DFT results

MnN₂Si [No. 33]; DFT (r2SCAN) (remark: without LO-TO splitting); highest phonon wavenumber at q = 0 (without LO–TO splitting) 945 1/cm
Al₂GaO₆Sc [No. 164]; SevenNet-l3i5+D3(BJ) (machine-learned potential) (remark: without LO-TO splitting); highest phonon wavenumber at q = 0 (without LO–TO splitting) 745 1/cm
AgI [F-43m]; r2SCAN+rVV10 (remark: without LO-TO splitting); highest phonon wavenumber at q = 0 (without LO–TO splitting) 104 1/cm; vs lab value: AgI (P63mc): highest zone-centre phonon = 112 cm⁻¹ (nanostructure, Raman scattering)
CsHO₄Se [No. 14]; DFT (r2SCAN) (remark: without LO-TO splitting); highest phonon wavenumber at q = 0 (without LO–TO splitting) 2899 1/cm
ordered CuGa₀.₅Al₀.₅S₂ [No. 121]; DFT (r2SCAN) (remark: without LO-TO splitting); highest phonon wavenumber at q = 0 (without LO–TO splitting) 447 1/cm
ordered In₀.₅Ga₀.₅Se₀.₇₅Te₀.₂₅ [No. 8]; rVV10 (remark: without LO-TO splitting); highest phonon wavenumber at q = 0 (without LO–TO splitting) 259 1/cm
TiRu4Pt [F-43m], on the lattice of TiCo4Pt; DFT-PBEsol (remark: without LO-TO splitting); highest phonon wavenumber at q = 0 (without LO–TO splitting) 532 1/cm
Li2TlSbBr6 [R-3]; GAM (remark: without LO-TO splitting); highest phonon wavenumber at q = 0 (without LO–TO splitting) 224 1/cm